Computed values

We ran LDA on fct iron platinum and found that its volume is 13.1 Å³/atom. In the lab, it shows a volume of 13.70 Å³/atom (diffraction). We ran r2SCAN+rVV10 on monoclinic La6Sb3As2Se (space group C2/m) and found that its volume is 31.8 Å³/atom. When triclinic Mg3C4H4Cl6 (space group P-1) is calculated with r2SCAN+rVV10, the volume is 14.9 Å³/atom. We ran r2SCAN+rVV10 on C3H7BaN3O3S3 (space group P21/c) and found that its volume is 12.2 Å³/atom. When it is measured, the volume is 12.47 Å³/atom (173 K, diffraction). We ran HSE06 on trigonal Mg3Mn3Se4Te2 (space group P3m1) (biaxial ε∥ = +3%, (0001) plane) (remark: not the ground state) and found that its volume is 29.5 Å³/atom. We ran r2SCAN on monoclinic ZrAu6In (space group C2/m) and found that its volume is 18.3 Å³/atom. When orthorhombic MgSnBi2 (space group Pmmn) is calculated with MACE-MPA-0 (machine-learned potential), the volume is 29.5 Å³/atom. When rhombohedral K3GdBr3Cl3 (space group R3) is calculated with r2SCAN+rVV10, the volume is 34.5 Å³/atom. We ran HISS on Ta2Zn3Pt3 (space group Pmm2) (1 + 1 superlattice) and found that its volume is 15.4 Å³/atom. When LaRh2Zn2 (space group I4/mmm) is calculated with r2SCAN, the volume is 18.4 Å³/atom. We ran MACE-MPA-0 (machine-learned potential) on MnTe (space group Cmc21) (+2.4% uniaxial strain along [100]) and found that its volume is 33.5 Å³/atom. As measured, unstrained MnTe (P63/mmc) has a volume of 25.08 Å³/atom (diffraction). We ran r2SCAN on orthorhombic V2SiO5 (space group Fddd) and found that its volume is 11.2 Å³/atom. When monoclinic Ca3Nb2O8 (space group C2/m) is calculated with r2SCAN, the volume is 14.6 Å³/atom. When hexagonal Ti2V3Ru (space group P6_3/mmc) is calculated with r2SCAN, the volume is 14.8 Å³/atom. We ran r2SCAN on tetragonal MgGa4Al3 (space group P4/mmm) and found that its volume is 17.1 Å³/atom. We ran r2SCAN+rVV10 on C9H25NOPbSi2 (space group P-1) and found that its volume is 9.7 Å³/atom.